DFT results

r2SCAN+rVV10 predicts that PbAl3Te4 (space group P-3m1) has a volume of 33.1 Å3/atom.

r2SCAN+U gives VBa2O4 (space group No. 139) a volume of 15.2 Å3/atom.

DFT-r2SCAN gives Cr5KTe4Se4 (space group No. 12) a ρ_calc of 5.48 g/cm³ and a cohesive energy of the solid of 3.44 eV atom⁻¹.

r2SCAN+rVV10 gives Ba2CuF6 (space group Cmce) a net magnetic moment μ of 0.11 Bohr magnetons per atom.

DFT-r2SCAN gives IrMnNa2O6 (space group No. 146) a ρ_calc of 5.49 g/cm³ and a cohesive energy of the solid of 4.48 eV atom⁻¹.

DFT-PBEsol gives In2BAsSb2 (space group No. 119) a min. optical phonon freq. at Γ (imag. as negative) of 29.10 cm^-1.

DFT (LDA) predicts that a 2D sheet of SnTaSe4 (space group No. 10) (2 layers) has a cleavage energy of 0.35 J m⁻².

PBE+D3(BJ) predicts that NaAlSi (space group P4/nmm) (-1% biaxial strain in the (001) plane) has a volume of 19.7 Å3/atom. Measurements on unstrained NaAlSi (P4/nmm) find a volume of 21.03 Å³/atom (diffraction).

DFT-PBEsol predicts that K4Li4TeS3 (space group I4mm) has a birefringence n∥ − n⊥ relative to the optic axis of -0.042.

HSE06 with spin-orbit coupling gives defect chalcopyrite cadmium indium telluride an energy gap Eg from the HSE06 hybrid functional with spin–orbit interaction of 1.44 eV, a spin-orbit split-off energy ΔSO (HSE06) of 0.914 eV, a HSE06 spin splitting at the valence band maximum of 2 meV, a HSE06 Rashba coefficient αR at the VBM of 0.23 eV Å, a spin splitting at the bottom of the conduction band with the HSE06 hybrid functional of 2 meV and a HSE06 Rashba coefficient αR at the CBM of 0.25 eV Å. In the lab, CdIn2Te4 (I-4) shows a band gap of 1.2 eV (295 K, photocurrent spectroscopy).

DFT-r2SCAN predicts that Na2PtB2O6 (space group No. 148) has a calculated energy band gap of 2.62 eV.

DFT-r2SCAN gives beta-barium orthotitanate (0 1 0) a valence band maximum below the vacuum level of 4.56 eV.

DFT-HSE06 predicts that PdBe4O5 (space group No. 131) has a calculated minimum direct band gap of 2.21 eV.

GFN1-xTB (tight binding) predicts that PtS (platinum(II) sulfide) (space group No. 131) (-0.75% uniaxial strain along [001]) (remark: doubtful: it relaxed to a cell whose proportions differ from the given one's by over 8%) has a volume of 18.7 Å3/atom. In experiments on unstrained PtS (P42/mmc), the volume is 18.36 Å³/atom (diffraction).

HSE06@PBE gives GaAlIn2SSe3 (space group No. 156) (+0.8% uniaxial strain along [1-100]) a calculated energy band gap of 1.26 eV.

DFT-PBE gives Ce3Pd3Bi4 (space group I-43d) a volume of 25.5 Å3/atom.

a learned potential, quasi-harmonic to first order, on a structure that the potential relaxed and DFT didn't predicts that AlPt2SbO8 (space group No. 44) has a MLIP-predicted CLTE at room temperature, averaged over the three axes of 3.1 ppm/K, a mean αL (ML potential, 300–1000 K) of 4.5 ppm/K, a Grüneisen parameter γ at room temperature (MLIP) of 0.84, a constant-volume temperature derivative of pressure at room temperature from a machine-learned force field of 2.25 MPa/K, an axial thermal expansivity along a at room temperature using a machine-learned force field of 3.0 ppm/K and a linear thermal expansion coefficient along the b axis at room temperature from a machine-learned potential of 3.7 ppm/K.

DFT (LDA) predicts that In4SbAs3 (space group P-43m) (remark: doubtful: it includes the strain energy of another functional's geometry) has a formation energy of -0.18 eV atom⁻¹.

DFT-r2SCAN predicts that MnCuTlS2 (space group No. 129) has a calculated energy band gap of 0.00 eV.

DFT-HSE06 predicts that Ba2ThO4 (space group I4/mmm) has a volume of 20.1 Å3/atom.

VASP (PBE+U) gives the calcium–sulfur defect pair in the Ga32In4N36 lattice a defect level above the VBM of 0.4387 eV, an energy barrier for hole capture of 0.00125 eV, a log10(h⁺ capture coeff.) of -6.85 cm³/s and a PL energy of 1.95 eV.

DFT-HSE06 predicts that KBePO4 (potassium beryllium phosphate) (space group No. 173) has a calculated minimum direct band gap of 7.47 eV.

DFT-r2SCAN predicts that ZrBe2H2 (space group P-3m1) has a ρ_calc of 4.40 g/cm³ and a DOS at the Fermi level of 0.031 per eV per atom.

r2SCAN+U gives Li2NiMn3O8 (space group R-3m) a net magnetic moment μ of 0.50 Bohr magnetons per atom. Measurements on LiNi0.5Mn1.5O4 (alloy, spinel) find a saturation moment per atom of 0.469 μB (4.2 K).

r2SCAN+rVV10 gives antiperovskite PbCa3O (space group No. 221) a volume of 22.4 Å3/atom. Experimentally, PbCa3O (Pm-3m) has a volume of 22.77 Å³/atom (diffraction).

r2SCAN fit to orders, mean field predicts that FeVO4 (iron vanadate) (space group No. 109) (transition: Néel) has a Néel temperature in the mean-field approximation from a fit to the energies of magnetic configurations of 417 K.

DFT-PBE gives AlB3N4 (space group No. 186) a formation energy of -0.99 eV atom⁻¹.

DFT-PBEsol gives MnAsO3 (11-20) (space group No. 160) (8.2 Å film) a net magnetic moment μ of 0.80 Bohr magnetons per atom.

DFT-r2SCAN gives wurtzite CdTe (space group P63mc) (at 3 GPa) a unit-cell parameter a of 4.530 Å, a cell parameter along the c axis of 7.449 Å, a ρ_calc of 6.020 g/cm³, an average nearest-neighbour interatomic distance of 2.780 Å, a shortest center-to-vertex distance in the Te coordination polyhedron of 2.780 Å and a longest Te bond length in the first coordination shell of 2.783 Å. As measured, CdTe (wurtzite, P63mc) at ambient pressure has a = 4.58, c = 7.5 Å and a density of 5.9 g/cm³ (300 K).

r2SCAN+rVV10 gives FeAgRb2Cl6 (space group No. 166) a calculated energy band gap of 0.56 eV.

DFT-r2SCAN predicts that CaLi4As2 (space group No. 166) has a volume of 17.9 Å3/atom.

DFT-PBEsol predicts that PbAg2Br4 (space group No. 139) (compare: mixture) has a V0 (PBEsol) of 27.68 Å3/atom and an energy of formation ΔEf (GGA-PBEsol) of -0.490 eV atom⁻¹.